Simulation summary

AgCr5S8 [P21/m] | DFT (r2SCAN) | elastic constant (C11) 125 GPa | elastic constant (C12) 32.2 GPa | elastic constant (C13) 34.8 GPa | elastic constant (C22) 151 GPa | elastic constant (C23) 39.1 GPa | elastic constant (C33) 113 GPa
SrCuAsSe3 [P21/m] | DFT (r2SCAN) | energy above hull 96 meV/atom | cohesive energy 3.50 eV/atom | density 5.39 g/cm³
RhCu2Al3 [Cmmm] | SCAN+rVV10 | calculated band gap 0.00 eV
Nb5VRu2 [I4/mmm] | DFT (r2SCAN) | elastic constant (C11) 392 GPa | elastic constant (C12) 129 GPa | elastic constant (C13) 135 GPa | elastic constant (C33) 388 GPa | elastic constant (C44) 61.9 GPa | elastic constant (C66) 56.6 GPa
TiFeRhSi [F-43m] | DFT (r2SCAN) | net magnetic moment 0.00 μB/atom
KCdCrF6 [P-31c] | r2SCAN+U | energy above hull 24 meV/atom | density 3.56 g/cm³
LaSnTe [I4/mmm], 119Sn Mössbauer spectrum | r2SCAN+rVV10 | isomer shift against CaSnO3 or SnO2 (Sn) 2.23 mm/s | quadrupole splitting (Sn) 2.00 mm/s | field gradient Vzz (Sn) -23.2 ×10²¹ V/m² | field gradient's asymmetry (Sn) 0.49
V3OI7 [P3m1] | r2SCAN+U+rVV10 shifted to the HSE06 gap | calculated onset above band gap 0.00 eV | onset of direct absorption at 10 per μm 1.32 eV | direct absorption at 589 nm 9.3 per μm | efficiency of an ideal solar cell 0.5 μm thick by direct absorption 32.9 %
Ta3Se4 [C2/m] | DFT (r2SCAN) | bulk modulus 99 GPa
NdPaC2 [P2/m] | hybrid DFT (HSE06) | density 9.27 g/cm³ | energy above competing phases 1 meV/atom
BaSrMgS3 [Pnma] | r2SCAN+rVV10 | quadrupole coupling size (Sr) 22.6 MHz | highest NQR line (Sr) 3.47 MHz | field gradient Vzz (Mg) 0.47 ×10²¹ V/m² | field gradient's asymmetry (Mg) 0.09 | quadrupole coupling size (Mg) 2.26 MHz | highest NQR line (Mg) 0.677 MHz
Dy2Mn3Cu9P7 [P-6] | DFT (r2SCAN) | sunlight absorbed by an opaque piece 51 % | daylight through a 10 nm film 22 % | width of hyperbolic range 0.00 eV | mean interband ε2 from 800 to 2500 nm 18
K2Zn2Si8O19 [C2], at 300 K | DFT (r2SCAN) | frequency below which heat is carried in 100 nm grains (90%) 438 cm-1
Ru3IrO8 [Immm] | DFT (r2SCAN) | bulk modulus 265 GPa
C2/m Nb6C5(11-1) on 4H SiC(10-10) | r2SCAN+rVV10 | shortest distance across 1.98 Å | interface dipole -1.12 eV
FeZn(110) surface [P4/mmm], 10.7 Å film | hybrid DFT (HSE06) (remark: doubtful: the cells may be in different spin or electronic states, so their differences needn't come from the stated change) | net magnetic moment 1.41 μB/atom
NaIn2F7 [Cmmm] | hybrid DFT (HSE06) | calculated least direct gap 6.10 eV | calculated band gap with spin-orbit coupling 6.05 eV
HgCd2Se2S [Cmc21] | r2SCAN+rVV10 | formation energy -0.56 eV/atom
Sr3Pt2Si2 [Immm] | DFT (r2SCAN) | resistivity times mean free path along worst axis 68.8 ×10⁻¹⁶ Ω m²
In2NpBr4F2 [C2/m] | r2SCAN+rVV10 | effective density of valence states at 300 K 4.2e+19 per cm³ | distance to the next valence band of its spin 0.13 eV | distance to the valence top of the other spin 0.14 eV
Ca2CoRhN2 [Pmmm] | DFT (r2SCAN) | plasma frequency 3.49 eV | rms Fermi velocity 4.71 ×10⁵ m/s | resistivity times mean free path 21.2 ×10⁻¹⁶ Ω m² | lowest plasma frequency 1.37 eV | highest plasma frequency 5.35 eV | resistivity times mean free path along best axis 10.6 ×10⁻¹⁶ Ω m²
Ca2HgO2Br2 [C2/m] | DFT (r2SCAN) | electron density of states mass 0.55 m_e | effective density of conduction states at 300 K 1e+19 per cm³ | distance to the next conduction band 1.96 eV | hole mass 1.4 m_e | hole density of states mass 2.2 m_e | effective density of valence states at 300 K 8.3e+19 per cm³
Ca2AlRuO6 [C2/m] | DFT (r2SCAN) | field gradient Vzz (Ca) -2.23 ×10²¹ V/m² | field gradient's asymmetry (Ca) 0.43 | quadrupole coupling size (Ca) 2.20 MHz | highest NQR line (Ca) 0.461 MHz | field gradient Vzz (Al) 0.138 ×10²¹ V/m² | field gradient's asymmetry (Al) 0.27
BSF [P21], no spin | r2SCAN+rVV10 | volume 17.6 Å³/atom
MgV2O2F6 [P1] | hybrid DFT (HSE06) | sizes of the largest moments within atomic spheres (V) 0.76 μB | sizes of the largest moments within atomic spheres (O) 0.12 μB
CdAs2 [Pna21] | r2SCAN+rVV10 shifted to the HSE06 gap | refractive index at long wavelengths 3.18 | electronic permittivity 10.1 | refractive index at 589 nm 4.09 | birefringence at long wavelengths 0.092 | birefringence at 589 nm 0.274 | onset of direct absorption at 1 per μm 1.74 eV; vs measured: CdAs2 (I4122): electronic permittivity = 10 (high-frequency reflectivity), size of the birefringence = 0.3 (at 10000 nm, optically positive, infrared dispersion of the refractive indices)
CoGe2 [Cmce], +0.75% biaxial strain in the (001) plane | DFT (PBEsol) | lowest optical phonon at the zone centre (negative if imaginary) 111.3 cm⁻¹
HfTaNbC3 [P4mm] | DFT (PBEsol) (remark: without LO-TO splitting) | highest zone-center phonon frequency 647 cm-1
GaTaO4 [C2/m] | DFT (r2SCAN) | quadrupole coupling size (Ta) 1442 MHz | highest NQR line (Ta) 283 MHz
CdInI3 [C2/m] | r2SCAN+rVV10 | energy above hull 53 meV/atom | cohesive energy 2.25 eV/atom | density 5.04 g/cm³ | formation energy with spin-orbit coupling -0.567 eV/atom
CoIrGe [Pnma], 193Ir Mössbauer spectrum | DFT (r2SCAN) | isomer shift against Ir metal (Ir) -0.40 mm/s
GdY2SbO7 [Cmcm] | hybrid DFT (HSE06) | calculated band gap 4.88 eV; vs measured: GdY2SbO7 (pyrochlore, Fd-3m): optical gap = 2.44 eV